DFT results

- orthorhombic LaK3Sb2 (Ibam, No. 72): r2SCAN+rVV10 energy of formation -0.81 eV per atom
- cubic potassium hexafluorobismuthate (Fm-3m, No. 225): PBE0 energy of formation -2.27 eV per atom
- tetragonal Tl4CsI5 (P4/mmm, No. 123): r2SCAN+rVV10 energy of formation -0.92 eV per atom
- monoclinic Al2CsS3Br (C2, No. 5): r2SCAN+rVV10 energy of formation -1.40 eV per atom
- Ni5Be (P2/m): r2SCAN energy of formation -0.11 eV per atom
- triclinic Rb2I6BrCl (P1, No. 1): r2SCAN+rVV10 energy of formation -0.81 eV per atom
- monoclinic TlCsSb2O4 (C2, No. 5): r2SCAN+rVV10 energy of formation -1.43 eV per atom
- P2O5 (P321): r2SCAN energy of formation -2.05 eV per atom [lab value: P4O10 (phase not stated): formation enthalpy = -2984 kJ/mol, or -2.209 eV/atom (298 K, relative to white P)]
- cubic VCs3Se4 (I-43m, No. 217): r2SCAN+rVV10 energy of formation -1.25 eV per atom
- rhombohedral Ac2BaSi2O8 (R-3m, No. 166): r2SCAN energy of formation -3.45 eV per atom
- tetragonal ReThSi (I4_1md, No. 109): r2SCAN energy of formation -0.33 eV per atom
- orthorhombic SnTl2F4 (Fmm2, No. 42): vdW-DF-cx energy of formation -1.93 eV per atom
- rhombohedral Hg3BO3 (R-3c, No. 167): r2SCAN energy of formation -1.06 eV per atom
- monoclinic yttrium tantalate (P2_1, No. 4): SCAN (remark: doubtful: it includes the strain energy of another functional's geometry) energy of formation -3.52 eV per atom [lab value: YTaO4 (M' monoclinic, P2/c): formation enthalpy = -2067 kJ/mol (powder, 298 K, oxide melt solution calorimetry with literature oxide enthalpies)]
- cubic Ba4SO3 (Pm-3m, No. 221): PBE (remark: doubtful: it includes the strain energy of another functional's geometry) energy of formation -2.20 eV per atom
- orthorhombic chlorine azide (Cmc2_1, No. 36): r2SCAN+D4 energy of formation 0.73 eV per atom
- hexagonal CrLa3SbN3 (P6_3/m, No. 176): r2SCAN+rVV10 energy of formation -1.42 eV per atom
- trigonal Tl2RbBr3 (P-3m1, No. 164): r2SCAN+rVV10 energy of formation -1.30 eV per atom
- rhombohedral ZnYPO (R-3m, No. 166): PBE energy of formation -1.89 eV per atom
- orthorhombic GaTi2Zr (Cmcm, No. 63): r2SCAN energy of formation -0.37 eV per atom
- BaPtSb (P-6m2): r2SCAN+rVV10 energy of formation -1.07 eV per atom
- tetragonal Ir2Zr2SbAs (P-4m2, No. 115): r2SCAN+rVV10 energy of formation -1.05 eV per atom
- In3SCl (R3c): r2SCAN+rVV10 energy of formation -0.41 eV per atom
- HfAuAl (P-6m2): r2SCAN energy of formation -0.59 eV per atom
- Mg2SiO4 (I-42d): HSE06 energy of formation -2.88 eV per atom [lab value: Mg2SiO4 (Pnma): formation enthalpy = -2174 kJ/mol, or -3.2189 eV/atom (298 K)]
- trigonal In4As3Sb (P3m1, No. 156): PBEsol energy of formation -0.14 eV per atom
- rhombohedral Zr3Te3SeS (R-3m, No. 166): r2SCAN+rVV10 energy of formation -1.33 eV per atom
- trigonal Ag2BaS2 (P-3m1, No. 164): vdW-DF-C09 energy of formation -1.11 eV per atom
- orthorhombic Co2Fe2MgY (Imm2, No. 44): r2SCAN energy of formation -0.04 eV per atom
- orthorhombic ThSbTe (Immm, No. 71): r2SCAN+rVV10 energy of formation -1.17 eV per atom
- tetragonal Zn2PtPd (P4/mmm, No. 123): PBEsol energy of formation -0.58 eV per atom
- hexagonal YTlSe2 (P6_3/mmc, No. 194): r2SCAN+rVV10 energy of formation -1.61 eV per atom